Ti2NbAl3 (space group P-3m1)
functional: GGA-PBEsol
lattice constant a: 4.508 Å
lattice constant c: 5.486 Å

delafossite InAgO2, biaxial ε∥ = +2.4%, (0001) plane
functional: GGA-PBEsol
lattice constant a: 3.364 Å
lattice constant c: 18.56 Å
density: 6.974 g/cm³
mean distance to the nearest neighbour: 2.093 Å
shortest distance from Ag to its first shell of neighbours: 2.056 Å
longest distance from Ag to its first shell of neighbours: 2.056 Å
measured: unstrained InAgO2 (3-layer polytype, R-3m): a = 3.276, c = 18.875 Å (powder X-ray diffraction)

rhombohedral In2CS (space group #160)
functional: GGA-PBEsol
lattice constant a: 3.795 Å
lattice constant c: 19.82 Å
density: 5.515 g/cm³
mean distance to the nearest neighbour: 2.269 Å

rhombohedral ZnGeN2 (space group #166)
functional: GGA-PBEsol
lattice constant a: 2.954 Å
lattice constant c: 15.05 Å
density: 7.268 g/cm³
mean distance to the nearest neighbour: 2.076 Å
shortest distance from Ge to its first shell of neighbours: 2.032 Å
longest distance from Ge to its first shell of neighbours: 2.032 Å

CsCl-type RuTi
functional: GGA-PBEsol
lattice constant a: 3.046 Å
density: 8.751 g/cm³
mean distance to the nearest neighbour: 2.638 Å
shortest distance from Ti to its first shell of neighbours: 2.638 Å
longest distance from Ti to its first shell of neighbours: 2.638 Å
measured: a = 3.06 Å (CsCl type)

monoclinic Mo3NbAs4 (space group #6), P_As defect (site 1 of 4), at a (001) biaxial strain of -1% (ordered structure's axes), site fraction 1/16
functional: GGA-PBEsol
lattice constant a: 5.927 Å
lattice constant b: 3.344 Å
lattice constant c: 6.470 Å
mean distance from the doped site to its 8 nearest neighbours: 2.623 Å
change in volume per atom: -0.358 %

zinc-blende ZnSe
functional: GGA-PBEsol
lattice constant a: 5.634 Å
density: 5.362 g/cm³
mean distance to the nearest neighbour: 2.439 Å
measured: a = 5.67 Å (zincblende, 300 K), density 5.27 g/cm³ (zincblende)

LiGaTe2, (11-20) film, about 11 Å thick (on the ordered crystal's own axes)
functional: GGA-PBE
lattice constant a: 7.639 Å
lattice constant b: 7.705 Å
mean distance to the nearest neighbour: 2.599 Å
height between the outermost atoms: 9.998 Å

hexagonal InB2As3 (space group #187), at p = 2 GPa
functional: PBE+D3(BJ)
lattice constant a: 3.389 Å
lattice constant c: 21.22 Å
density: 5.683 g/cm³
mean distance to the nearest neighbour: 2.161 Å
shortest distance from As to its first shell of neighbours: 1.957 Å
longest distance from As to its first shell of neighbours: 2.713 Å

tetragonal PdK2Cl4 (space group #123)
functional: r²SCAN
lattice constant a: 7.066 Å
lattice constant c: 4.082 Å
density: 2.660 g/cm³
mean distance to the nearest neighbour: 2.578 Å
measured: a = 7.04, c = 4.1 Å (tetragonal), density 2.67 g/cm³ (298 K)

tetragonal VTi2CN2 (space group #107)
functional: GGA-PBEsol
lattice constant a: 2.959 Å
lattice constant c: 12.59 Å
density: 5.628 g/cm³
mean distance to the nearest neighbour: 2.060 Å

4H-Ge (space group P63/mmc)
functional: GGA-PBEsol
lattice constant a: 4.017 Å
lattice constant c: 13.16 Å
measured: a = 3.99, c = 13.107 Å (4-layer polytype, powder X-ray diffraction refinement)

fluorite-type CoSi2, at p = 5 GPa
functional: GGA-PBEsol
lattice constant a: 5.269 Å
density: 5.226 g/cm³
mean distance to the nearest neighbour: 2.282 Å
shortest distance from Si to its first shell of neighbours: 2.282 Å
longest distance from Si to its first shell of neighbours: 2.282 Å
change in volume: -2.405 %
measured: CoSi2 (CaF2 type (C1), Fm-3m) at ambient pressure: a = 5.367 Å (X-ray diffraction); CoSi2 (Fm-3m) at ambient pressure: density 4.9 g/cm³ (300 K)

cubic Pb3La (space group #221), at p = 2 GPa
functional: GGA-PBEsol
lattice constant a: 4.827 Å
density: 11.23 g/cm³
mean distance to the nearest neighbour: 3.413 Å
shortest distance from Pb to its first shell of neighbours: 3.413 Å
longest distance from Pb to its first shell of neighbours: 3.413 Å
change in volume: -3.300 %
measured: Pb3La (Pm-3m) at ambient pressure: a = 4.905 Å

orthorhombic GeSi4C (space group #44)
functional: LDA
lattice constant a: 3.564 Å
lattice constant b: 3.630 Å
lattice constant c: 15.47 Å
density: 3.268 g/cm³
mean distance to the nearest neighbour: 2.166 Å
shortest distance from Ge to its first shell of neighbours: 2.113 Å

rhombohedral AlBNAs (space group #160), at p = 6 GPa
functional: GGA-PBEsol
lattice constant a: 3.213 Å
lattice constant c: 16.06 Å
density: 4.397 g/cm³
mean distance to the nearest neighbour: 1.774 Å
shortest distance from Al to its first shell of neighbours: 1.931 Å
longest distance from Al to its first shell of neighbours: 1.931 Å